Computed values

formula	space group	case	method	remark	result	expt.
Si2SeS3	Cm	-	r²SCANh	-	ΔEf -0.72 eV/atom	-
IrPtSi3	P-3m1	(10-10) face	r²SCAN	-	surface energy σ 1.22 J/m^2	-
r-BN	-	-	r²SCAN+D4	-	calculated density 2.32 g/cc; signed distance to the hull of all other phases (positive above) -1248 meV/atom	density 2.25 g/cm³ (rhombohedral)
MgZn2BeTe4	P-42m	-	HSEsol	-	magnetic moment per atom 0.00 Bohr magnetons per atom	-
chalcopyrite ZnGeP2	I-42d	-	r²SCAN+rVV10, averaged at 300 K	-	average effective mass of holes 0.39 m0	hole mass 0.5 m_e (chalcopyrite)
Na2NiF4	Pbam	-	r²SCAN+U	-	average volume per atom 11.8 Å3/atom	-
Gd(OH)3	P21	-	r²SCAN+rVV10	-	calculated density 5.74 g/cc; signed distance to the hull of all other phases (positive above) 33 meV/atom; atomisation energy per atom 4.91 eV/atom	Gd(OH)3 (P63/m): density 5.56 g/cm³
LiBaSb	F-43m	-	r²SCAN	-	calculated band gap 1.92 eV	-
Ba3Zn2As2O2	R-3m	-	r²SCAN	-	ΔEf -1.72 eV/atom	-
K2PdC2	P-3m1	+1% uniaxial strain along [0001]	PET-OMAD-S (machine-learned potential)	-	average volume per atom 23.6 Å3/atom	-
Y2Sc2GaN5	I4/mmm	-	PET-OMAD-S (machine-learned potential)	-	minimum optical phonon frequency ω_min at the Γ point (imaginary modes negative) -186.4 cm⁻¹	-
NaSnP	P63mc	-	r²SCAN	-	max-to-min anisotropy ratio of the phonon thermal conductivity at room temperature from r²SCAN BTE calculations 3.26; r2SCAN BTE phonon thermal conductivity κph in the direction of poorest heat conduction at room temperature 1.50 W m-1 K-1; mean phonon Γ/ω at room temperature (r2SCAN BTE) 2.8 %; lattice contribution to the thermal conductivity at room temperature, maximized over direction (Boltzmann equation, r2SCAN functional) 4.90 W m-1 K-1; thermal-conductivity-weighted median phonon mean free path at room temperature from r2SCAN BTE calculations 22.2 nm; isotope-pure κph at room temperature, averaged over directions (BTE, r2SCAN) 3.91 W m-1 K-1	-
LiMn4CrO8	Cm	-	r²SCAN+U	-	calculated band gap 0.67 eV	-
SbInSe2Te	-	sheet	LDA	doubtful	CBM depth below vacuum 4.35 eV	-
Ta2O5	Cmmm	-	HSE06@PBE	-	calculated band gap 3.98 eV	Ta2O5 (phase not stated): band gap 3.85 eV (crystalline)
NaLi5Sb2	P4/mmm	-	r²SCAN	-	calculated band gap 0.93 eV	-
Tl2SiS3	P-1	-	PBE	-	average volume per atom 32.0 Å3/atom	-
Sm6Mn3Sb4O6	Immm	-	r²SCAN	-	calculated density 6.86 g/cc; signed distance to the hull of all other phases (positive above) 25 meV/atom; total density of states (TDOS) at EF 0.13 per eV per atom	-
ScCuGe	R3m	non-spin-polarized	r²SCAN	-	calculated density 5.99 g/cc; atomisation energy per atom 4.54 eV/atom; total density of states (TDOS) at EF 0.22 per eV per atom	-
Cs2LuCuBr6	Fm-3m	-	r²SCAN	-	calculated density 5.06 g/cc; signed distance to the hull of all other phases (positive above) 38 meV/atom; atomisation energy per atom 3.50 eV/atom	-
SrGeO3	Pm-3m	-	r²SCAN	-	calculated density 6.29 g/cc; signed distance to the hull of all other phases (positive above) 84 meV/atom; atomisation energy per atom 5.28 eV/atom	SrGeO3 (triclinic, P-1): density 4.47 g/cm³ (direct density measurement)
CsSr2Br5	I4/mcm	-	HSEsol	-	ΔEf -2.26 eV/atom	-
NaTiO(PO4)	Cc	-	r²SCAN	-	ΔEf -2.81 eV/atom	-
CaMg2P2	P-3m1	-	PET-OMat-S (machine-learned potential)	without LO-TO splitting	maximum zone-center phonon frequency (no LO-TO splitting) 317 cm⁻¹	-
RbRaBr3	Pnma	-	HSE06	-	calculated direct band gap 5.12 eV	-
3C-Ag	-	-	PBEsol	-	average volume per atom 16.7 Å3/atom	volume 17.06 Å³/atom (diffraction)
WSeTe	P-3m1	sheet, 1 layer	PBE+D3(BJ)	-	energy of cleavage 0.61 J/m^2	-
Ac2S3	Pnma	-	HSE06	-	calculated band gap 1.94 eV	-
MgAl2O4 spinel	Fd-3m	-	HSE06, of the electrons alone, at long wavelengths	-	refraction index 1.693; birefringence 0.000	refractive index 1.719 (spinel, at 589 nm, artificial)
B2NP	P-4m2	uniaxial [001] strain of +3%	B3LYP	-	calculated band gap 2.35 eV	-
hexagonal MnPtGa	-	double counting: fixed, kelvin: 600	PBEsol+DMFT at 600 K with a fixed double counting	-	magnetic-ion contribution to the states at the poorer edge of the DMFT gap (0 if there is no gap or a wide band sets it) 0.0 %; DMFT lasting moment m averaged over the Mn sites 3.7 μ_B	-
TlGaF6	R-3	(01-12) face	HSE06, with the vacuum from r²SCAN+rVV10	-	surface IP_HSE06 12.06 eV; surface electron affinity (EA) from the HSE06 hybrid functional 7.31 eV	-